Simulation summary

When YCo3O6 (space group C2/m) is calculated with r2SCAN, the r2SCAN-calculated gap in the absence of spin-orbit effects is 1.87 eV.
When C10H10N2O6 (space group P2_1/c) is calculated with r2SCAN, the r2SCAN-calculated gap in the absence of spin-orbit effects is 1.77 eV.
When SrZnO2 (space group R-3m) is calculated with r2SCAN, the r2SCAN-calculated gap in the absence of spin-orbit effects is 2.82 eV. When SrZnO2 (Pnma) is measured, the band gap is 3.95 eV (nanostructure, optical absorption edge).
We ran r2SCAN on ThLi2Cl8 (space group C2/m) and found that its r2SCAN-calculated gap in the absence of spin-orbit effects is 2.86 eV.
When PtS2 (space group Pnma) is calculated with r2SCAN, the r2SCAN-calculated gap in the absence of spin-orbit effects is 0.57 eV. In experiments on PtS2 (P-3m1), the band gap is 0.95 eV.
When AlSiP (space group R3m) is calculated with r2SCAN, the r2SCAN-calculated gap in the absence of spin-orbit effects is 1.38 eV.
When Ca2(SO3)2·H2O (space group Pbcn) is calculated with r2SCAN, the r2SCAN-calculated gap in the absence of spin-orbit effects is 5.66 eV.
We ran r2SCAN on AcNa2KBr6 (space group R3) and found that its r2SCAN-calculated gap in the absence of spin-orbit effects is 5.20 eV.
We ran r2SCAN on PdGeSeS2 (space group C2/m) and found that its r2SCAN-calculated gap in the absence of spin-orbit effects is 1.27 eV.
We ran r2SCAN on beta-GaSe and found that its r2SCAN-calculated gap in the absence of spin-orbit effects is 1.50 eV. Experiment gives GaSe (P63/mmc) a band gap of 2.0 eV.
We ran r2SCAN on ordered TlYTe1.5Se0.5 (space group P3m1) and found that its r2SCAN-calculated gap in the absence of spin-orbit effects is 1.05 eV.
When AgNa5Br6 (space group C2/m) is calculated with r2SCAN, the r2SCAN-calculated gap in the absence of spin-orbit effects is 3.56 eV.